Calculated properties

Fe2O(AsO4) in No. 62 | r²SCAN+U | average volume per atom 12 A^3/atom
RaZn2As2 in No. 139 | r2SCAN | average volume per atom 24 A^3/atom
MgPd5Te4 in C2 | PBEsol | average volume per atom 21 A^3/atom
Pd2Te3 in No. 148 | MS-PBEl | average volume per atom 24 A^3/atom
SrCaPb in No. 62 | r2SCAN | average volume per atom 36 A^3/atom [measured: volume = 35.84 Å³/atom (diffraction)]
Li2HgSiSe3Te in No. 9 | r2SCAN | average volume per atom 26 A^3/atom
PbIn2SnO6 in R-3, at 3 GPa | r2SCAN | average volume per atom 15 A^3/atom
Pt5Zn2Si in No. 55 | r2SCAN | average volume per atom 14 A^3/atom